## SrScGe (P4/nmm)
DFT-r2SCAN results
ħω_p: 0.74 eV
√⟨v_F²⟩: 2.41 ×10⁵ m/s
ρλ: 237 ×10⁻¹⁶ Ω m²
plasma frequency along the direction where it is lowest: 0.42 eV
maximum Drude plasma frequency: 0.85 eV
ρλ product along the best axis: 183 ×10⁻¹⁶ Ω m²

## TaVPd2Si4 (P4/mmm)
LAK results
average DOS within approximately ±0.2 eV of the Fermi level: 0.476 states/eV per atom

## CuCo3(PO4)4 (Pm)
r2SCAN+U results
energy above the hull (EAH): 70 meV per atom
mass density: 3.76 g/cm³

## Pm-3m NiAl(110) on Pm-3m SmRh(110)
r2SCAN+rVV10 results
W_sep: 2.81 J/m²
minimum distance across the interface d_min: 2.62 Å
CPD: 1.50 eV

## Sc2AlGa (P4/mmm)
SG4 results
elastic stiffness constant C13: 73.52 GPa
elastic stiffness constant C33: 97.85 GPa
elastic stiffness constant C44: 85.28 GPa
ν_H: 0.292
isotropic aggregate V_P: 5.656 km s⁻¹
transverse elastic wave velocity in the polycrystal: 3.065 km s⁻¹

## LaMg2Pd4Al (R-3m)
DFT-r2SCAN results
size of the Mg NMR quadrupolar coupling C_Q: 5.47 MHz
highest pure quadrupole resonance frequency of magnesium: 1.64 MHz
zz component of the Al electric-field-gradient tensor in its principal axis system: -0.04 ×10²¹ V/m²
asymmetry parameter η of the Al EFG tensor: 0.00
size of the Al NMR quadrupolar coupling C_Q: 0.159 MHz
highest pure quadrupole resonance frequency of aluminum: 0.048 MHz

## Sr3V2S8 (R-3m)
DFT-r2SCAN results
m_e* (DOS): 5.4 m₀
conduction band effective density of states N_c at room temperature: 3.2e+20 cm⁻³
CB1–CB2 separation: 0.17 eV
effective mass (holes): 0.67 m₀
effective hole mass for density of states calculations: 1.5 m₀
effective DOS N_v (T = 300 K): 4.6e+19 cm⁻³

## MgTi2O4 (Fd-3m), +1.2% uniaxial strain along [111]
DFT-PBEsol results
average DOS within approximately ±0.4 eV of the Fermi level: 0.581 states/eV per atom
elastic strain energy: 0.824 meV per atom
uniaxial stress (+ tensile, − compressive): 2.222 GPa

## scrutinyite-type SnO2, -4.5% (100) biaxial strain, out-of-plane dimension fixed
DSH results
calculated energy gap: 5.14 eV
experiment: SnO2 (Pbcn): band gap = 3.74 eV (film, optical transmission)

## YPdAs (P31m), neutral Pd vacancy, periodic cell with 27 atoms
DFT-HSE06 results
calculated HOMO-LUMO energy gap ΔE_HL: 0.049 eV

## tetragonal scheelite BiVO4, vanadium interstitial
DD-RSH-CAM results
(+5/+4) transition level below the conduction band: 3.11 eV
(+4/+3) transition level above the valence band: 1.65 eV
(+4/+3) transition level below the conduction band: 2.25 eV

## Ca3Al2O6 (I4/mmm), n-type carriers
HSE06 + SOC results
largest ratio of power factor to scattering time at room temperature: 6.3 ×10¹⁰ W/(m K² s)
largest ratio of power factor to scattering time at 600 K: 18 ×10¹⁰ W/(m K² s)
largest ratio of power factor to scattering time at 900 K: 29 ×10¹⁰ W/(m K² s)

## Ga3Sn5 (P4/mmm)
DFT-r2SCAN results
ρλ along the worst axis: 7.18 ×10⁻¹⁶ Ω m²

## Ca2Ge7O16 (P-4b2)
DFT-r2SCAN results
average on-site IFC (Ca): 143 N/m
average on-site IFC (Ge): 519 N/m
average on-site IFC (O): 284 N/m

## Na2Zn(CO3)2 (R-3)
DFT-r2SCAN results
volume: 10.4 Å³/atom

## K2ZnSi2O6 (C2221), at T = 600 K
DFT-r2SCAN results
50% quantile of the κ_L-weighted phonon frequency distribution: 68 cm⁻¹
90% quantile of the κ_L-weighted phonon frequency distribution: 561 cm⁻¹

## Sr2Cu6Zn3 (R-3c)
DFT-r2SCAN results
Fermi-level DOS projected onto Sr 4d orbitals (per eV per Sr atom): 0.64
Fermi-level DOS projected onto Cu 3d orbitals (per eV per Cu atom): 0.081
Fermi-level DOS projected onto Zn 3d orbitals (per eV per Zn atom): 0.010

## LaCu6Ge2 (P4/mmm)
DFT-r2SCAN results
Im ε_inter at ħω = 3 eV: 10
Im ε_inter at ħω = 5 eV: 7.7

## Rb2CeCu3F12 (Cm)
DFT-r2SCAN results
magnetisation μ_0M: 0.040 T

## Mn2PtAu6 (C2/m)
DFT-r2SCAN results
formation energy: -0.24 eV atom⁻¹

## fluorite-type AuIn2
DFT-r2SCAN results
reflectance dip wavelength: 690 nm
dip reflectance: 55 %

## Ni4In5 (I4/mmm)
r2SCAN+rVV10 results
volume: 16.4 Å³/atom

## CaF2 (Fm-3m), Mg migration by the vacancy mechanism, fluorite-type, on Ca's site, paired with a vacancy of Ca, charge -2
DFT-r2SCAN results
migration barrier in all three dimensions: 1.70 eV
maximum saddle-point energy of jumps in which the solute moves: 1.33 eV

## LuBi3O6 (R-3), interstitial Lu, in the growth that favours it most
r2SCAN with HSE06 band edges results
remark: further charges may be stable
formation energy at the VBM for charge state +3: -3.05 eV
formation energy at the VBM for charge state +1: 1.22 eV